First-principles data

BiSr4AsN (space group Cmcm) / r²SCAN+rVV10 / DOS at the Fermi level: 0.53 per eV per atom
AgCu3 (space group Cmcm) / r2SCAN meta-GGA / ε_2 at 3 eV excluding the intraband (Drude) term: 6.1 / ε_2 at 5 eV excluding the intraband (Drude) term: 5.1
Mo9Si26Ti65 metallic glass / r2SCAN meta-GGA (remark: a learned potential made the glass) / density ρ: 4.896 g/cm³ / average coordination number: 12 / avg. bond length: 2.830 angstrom / formation energy: -0.363 eV/atom
Be2Ge2As3P (space group C2), at 600 K / r2SCAN meta-GGA / lattice thermal conductivity along the a axis: 18 W/mK / lattice thermal conductivity κ_l in the b direction: 19 W/mK / κ_L along c: 18 W/mK
Cr4FeCuSe4S4 (space group F-43m) / r2SCAN meta-GGA / mean on-site force constant Φ_ii of Cu: 44 N/m / mean on-site force constant Φ_ii of Fe: 170 N/m / mean on-site force constant Φ_ii of Cr: 174 N/m / mean on-site force constant Φ_ii of Se: 140 N/m / mean on-site force constant Φ_ii of S: 143 N/m
Tl4OBrF (space group P21/m) / r²SCAN+rVV10 / energy above hull (E_hull): 64 meV atom⁻¹ / cohesive energy per atom: 3.13 eV/atom / density ρ: 8.22 g/cm³ / heat of formation with spin-orbit effects included: -0.961 eV/atom
ordered ZnS0.2Se0.8 (space group I-4) / HISS / calculated lowest direct band-gap energy E_dir: 3.040 eV; vs experimental value: ZnS0.2Se0.8 (P63mc): band gap = 2.84 eV (nanostructure, UV-vis absorption edge)
FeLiCsS2 (space group Cmme) / r2SCAN meta-GGA / energy above hull (E_hull): 0.0 meV atom⁻¹ / cohesive energy per atom: 3.78 eV/atom / density ρ: 3.69 g/cm³
AlGaCu2Te4 (space group I-42m), Mn-on-Cu substitution (Mn_Cu), on 1 of 8 sublattice sites / HSE06 hybrid DFT (remark: doubtful: the moment doesn't fit the electron count, so bands are partly filled on this k-mesh) / calculated largest gap near E_F: 0.891 eV / calculated highest occupied to lowest unoccupied eigenvalue gap: 0.000 eV / net μ_spin per cell: 4.75 Bohr magnetons / largest on-site spin moment: 4.443 Bohr magnetons; vs experimental value: AlGaCu2Te4 (alloy, I-42d): band gap = 1.65 eV (film, optical absorption)
zinc-blende GaAs, H-H pair (H_i–H_i) / HSE06 hybrid DFT / binding energy E_b (energy cost of separating the pair) for E_F at the VBM: 0.43 eV / binding energy E_b (energy cost of separating the pair) for E_F at midgap: 1.78 eV / binding energy E_b (energy cost of separating the pair) for E_F at the CBM: 1.37 eV / binding energy E_b (energy cost of separating the pair) for neutral defects: 3.13 eV
NiAg3Cl8 (space group C2/m) / HSE06 hybrid DFT / calculated band gap: 0.75 eV
In2Ag2Te3S (space group C2) / r²SCAN+rVV10 and r²SCAN (remark: signs depend on the cell's orientation) / piezoelectric stress coefficient e34: 0.11 C m⁻² / piezoelectric stress coefficient e36: 0.09 C m⁻²
Im-3m Na(110) on R32 Ni3S2(01-12), fit 3 / r²SCAN+rVV10 / work of interfacial separation: 1.65 J m-2 / closest atomic contact across the interface: 2.69 angstrom / contact potential difference Φ(Na) − Φ(Ni3S2): -2.30 eV
Ga3LaSrO7 (space group Cmm2), Ga vacancy (V_Ga), 4e Wyckoff site, (x, y, z) = (0, 0.36, 0.54) / r²SCAN with HSE06 band edges / E_ZPL (hole capture, initial charge -3): 2.53 eV / average phonon energy for hole capture in charge state -3: 30 meV / E_em (radiative h⁺ capture, initial charge -3): 1.57 eV
Pd3Y4Ge (space group Pmm2) / r2SCAN meta-GGA / spectral reflectance R(λ) at 450 nm: 44 % / spectral reflectance R(λ) at 550 nm: 50 % / spectral reflectance R(λ) at 633 nm: 53 % / spectral reflectance R(λ) at 650 nm: 54 %
RuScAs (space group Ima2) / r2SCAN meta-GGA / ⟨V_Bader⟩(Sc): 10.3 Å³ / ⟨V_Bader⟩(Ru): 18.6 Å³ / ⟨V_Bader⟩(As): 19.4 Å³